Experimentally, HfRh3 (Cu3Au type, Pm-3m) has a Sommerfeld coefficient of 10.16 mJ/(mol K²) (annealed 3 h at 1700 °C, low-temperature specific heat).
Q: What does PBEsol+DMFT give for rhombohedral HfRh3 (space group R-3m)?
A: The electronic specific heat coefficient Cel/T is 8.776 mJ/(mol K²).

Q: What does PBEsol+DMFT give for CoAl5 (space group P-62m)?
A: The electronic specific heat coefficient Cel/T is 12.498 mJ/(mol K²).

Task: estimate the PBEsol+DMFT result for orthorhombic ScNi5 (space group Cmmm).
Answer: electronic specific heat coefficient Cel/T 34.272 mJ/(mol K²)

Task: estimate the PBEsol+DMFT result for trigonal Pt2Co5Ni3 (space group P3m1).
Answer: electronic specific heat coefficient Cel/T 221.1 mJ/(mol K²)

Task: estimate the PBEsol+DMFT result for a (001) slab of tetragonal Nb2Sn (space group I4/mmm) (4.5 Å thick).
Answer: electronic specific heat coefficient Cel/T 9.573 mJ/(mol K²)

Task: estimate the PBEsol+DMFT result for tetragonal LiSc2Ni (space group P4/mmm) (fixed MgSc2Ni cell).
Answer: electronic specific heat coefficient Cel/T 9.116 mJ/(mol K²)

Q: What does PBEsol+DMFT give for 1T-vanadium(IV) sulfide (VS2) (under an applied pressure of 1.5 GPa)?
A: The electronic specific heat coefficient Cel/T is 7.134 mJ/(mol K²).

Q: What does PBEsol+DMFT give for Ta3Nb2CrC6 (space group P3m1) (-4.5% uniaxial strain along [1-100])?
A: The electronic specific heat coefficient Cel/T is 30.96 mJ/(mol K²).

Q: What does PBEsol+DMFT give for monoclinic Hf2ZrTiC2Si2 (space group Pm) (m/n superlattice, m = 1, n = 1)?
A: The electronic specific heat coefficient Cel/T is 6.328 mJ/(mol K²).

Task: estimate the PBEsol+DMFT result for orthorhombic Co5Ga (space group Cmmm).
Answer: electronic specific heat coefficient Cel/T 68.16 mJ/(mol K²)

Q: What does PBEsol+DMFT give for Pd8Si2S (space group C2/m)?
A: The electronic specific heat coefficient Cel/T is 9.37 mJ/(mol K²).

Measurements on NbCo2 (Fd-3m) find a Sommerfeld coefficient of 18.9 mJ/(mol K²) (MgCu2 type).
Q: What does PBEsol+DMFT give for cubic NbCo2 (space group Fd-3m)?
A: The electronic specific heat coefficient Cel/T is 13.974 mJ/(mol K²).

Task: estimate the PBEsol+DMFT result for tetragonal LaCr2Si2C (space group P4/mmm).
Answer: electronic specific heat coefficient Cel/T 22.782 mJ/(mol K²)

Experimentally, Ni3In (P63/mmc) has a Sommerfeld coefficient of 51.6 mJ/(mol K²) (with the phonons' share taken from Ni₃Sn, at a low temperature, from the heat capacity, on a sintered polycrystal).
Q: What does PBEsol+DMFT give for L12 Ni3In ([110]–[001] shear strain: +3.6%)?
A: The electronic specific heat coefficient Cel/T is 26.524 mJ/(mol K²).

Q: What does PBEsol+DMFT give for monoclinic Ba2IrRh3Ga10 (space group Cm)?
A: The electronic specific heat coefficient Cel/T is 14.72 mJ/(mol K²).

Task: estimate the PBEsol+DMFT result for L10 VIr.
Answer: electronic specific heat coefficient Cel/T 6.674 mJ/(mol K²)

Task: estimate the PBEsol+DMFT result for a (010) slab of orthorhombic PtPd5GeSi2 (space group Amm2) (5.6 Å thick).
Answer: electronic specific heat coefficient Cel/T 4.518 mJ/(mol K²)

Task: estimate the PBEsol+DMFT result for tetragonal YSc2Ni3 (space group P4/mmm).
Answer: electronic specific heat coefficient Cel/T 10.746 mJ/(mol K²)

Task: estimate the PBEsol+DMFT result for cubic VRe (space group Pm-3m).
Answer: electronic specific heat coefficient Cel/T 2.816 mJ/(mol K²)

Q: What does PBEsol+DMFT give for monoclinic Ti2WAl3 (space group P2/m)?
A: The electronic specific heat coefficient Cel/T is 13.578 mJ/(mol K²).

Q: What does PBEsol+DMFT give for tetragonal SrRhHgGa2 (space group P4/mmm)?
A: The electronic specific heat coefficient Cel/T is 6.470 mJ/(mol K²).

Task: estimate the PBEsol+DMFT result for tetragonal CuNb2Sb3 (space group P-4m2) (+1.5% uniaxial deformation along [001]).
Answer: electronic specific heat coefficient Cel/T 11.052 mJ/(mol K²)

Task: estimate the PBEsol+DMFT result for Ru2CoPt4Cu (space group P4/mmm) (-1.5% biaxial strain in the (001) plane).
Answer: electronic specific heat coefficient Cel/T 76.016 mJ/(mol K²)

Q: What does PBEsol+DMFT give for MoPt2Se4Te2 (space group Cm)?
A: The electronic specific heat coefficient Cel/T is 22.023 mJ/(mol K²).